Q: What does r²SCAN+U give for Y2MgNiO6 in R-3?
A: The elastic shear modulus is 74.1 GPa, the Young's modulus of elasticity is 193 GPa, the Poisson's ratio ν is 0.30, the density ρ is 5.60 g/cc, the K is 163 GPa and the elastic anisotropy (universal index) is 1.2.

Task: estimate the DFT (r2SCAN) result for NaAgIn2Se4 in I-4.
Answer: elastic shear modulus 10 GPa and Young's modulus of elasticity 28 GPa

Q: What does DFT (r2SCAN) give for Nb2VSn in Ama2?
A: The elastic shear modulus is 51.0 GPa, the Young's modulus of elasticity is 138 GPa, the Poisson's ratio ν is 0.35, the density ρ is 8.31 g/cc, the K is 154 GPa and the elastic anisotropy (universal index) is 0.74.

Task: estimate the DFT (r2SCAN) result for In3AsO7 in P2_1/m.
Answer: elastic shear modulus 80 GPa and Young's modulus of elasticity 210 GPa

Task: estimate the DFT (r2SCAN) result for AlPSeS3 in P1.
Answer: elastic shear modulus 17.2 GPa, Young's modulus of elasticity 42.1 GPa, Poisson's ratio ν 0.23, density ρ 2.71 g/cc, K 24.5 GPa and elastic anisotropy (universal index) 2.2

Task: estimate the DFT (r2SCAN) result for K2TiTeO6 in Fm-3m.
Answer: elastic shear modulus 124 GPa and Young's modulus of elasticity 301 GPa

Task: estimate the DFT (r2SCAN) result for ordered Sr0.5Ca0.5Ni2Sn in P-6m2.
Answer: elastic shear modulus 32.5 GPa, Young's modulus of elasticity 84.2 GPa, Poisson's ratio ν 0.30, density ρ 6.03 g/cc, K 62.2 GPa and elastic anisotropy (universal index) 2.1

Q: What does DFT (r2SCAN) give for coesite (silicon(IV) oxide)?
A: The elastic shear modulus is 62 GPa and the Young's modulus of elasticity is 156 GPa.
Experimentally, it has a shear modulus of 61.6 GPa (coesite, 298 K, isotropic aggregate) and a Young's modulus of 157.06 GPa (coesite, 298 K, isotropic aggregate average from single-crystal elastic constants).

Task: estimate the DFT (r2SCAN) result for HfCoGa5 in P4/mmm.
Answer: elastic shear modulus 61 GPa and Young's modulus of elasticity 157 GPa

Q: What does DFT (r2SCAN) give for samarium(III) molybdate in C2/c?
A: The elastic shear modulus is 17 GPa and the Young's modulus of elasticity is 48 GPa.

Task: estimate the r²SCAN+U result for Fe2O(SO4)2 in C2/m.
Answer: elastic shear modulus 35.8 GPa, Young's modulus of elasticity 88.7 GPa, Poisson's ratio ν 0.24, density ρ 3.42 g/cc, K 37.1 GPa and elastic anisotropy (universal index) 2.8

Q: What does DFT (r2SCAN) give for VO(SeO4) in C2/c?
A: The elastic shear modulus is 55.9 GPa, the Young's modulus of elasticity is 135 GPa, the Poisson's ratio ν is 0.21, the density ρ is 4.01 g/cc, the K is 57.0 GPa and the elastic anisotropy (universal index) is 2.7.

Q: What does r²SCAN+U give for MnP2O7 in P6_3/m?
A: The elastic shear modulus is 59 GPa and the Young's modulus of elasticity is 143 GPa.

Task: estimate the r²SCAN+rVV10 result for Y3O3TeCl in P4/nmm.
Answer: elastic shear modulus 44 GPa and Young's modulus of elasticity 114 GPa

Q: What does DFT (r2SCAN) give for CoNi2 in Immm?
A: The elastic shear modulus is 102 GPa, the Young's modulus of elasticity is 266 GPa, the Poisson's ratio ν is 0.30, the density ρ is 9.24 g/cc, the K is 223 GPa and the elastic anisotropy (universal index) is 1.9.

Q: What does DFT (r2SCAN) give for GaF3 in R-3c?
A: The elastic shear modulus is 50.7 GPa, the Young's modulus of elasticity is 110 GPa, the Poisson's ratio ν is 0.08, the density ρ is 4.57 g/cc, the K is 36.8 GPa and the elastic anisotropy (universal index) is 2.5.
Measurements on it find a density of 4.47 g/cm³ (trigonal, heated in F2 at 630 C) and a bulk modulus of 28 GPa (powder, angle-dispersive X-ray diffraction up to 10 GPa).